DFT results

MgCdTe₂ (101) surface (space group No. 6), outermost layer MgTe (out of MgCdTe₂), subsurface MgCdTe₂, from the bulk band edges
functional: HSE
VBM depth below vacuum: 5.25 eV

wurtzite CdSe (112̄0) surface, outermost layer CdSe, subsurface CdSe, from the bulk band edges
functional: HSE
VBM depth below vacuum: 6.23 eV
measured: CdSe (P63mc): surface ionisation energy = 6.62 eV (photoemission)